DFT results

Task: estimate the r2SCAN result for Ni9Sn2Bi2 (#107).
Answer: volume 15 Å³/atom

Task: estimate the WC result for antifluorite K2O (Fm-3m).
Answer: volume 21 Å³/atom
Experimentally, it has a volume of 22.22 Å³/atom (diffraction).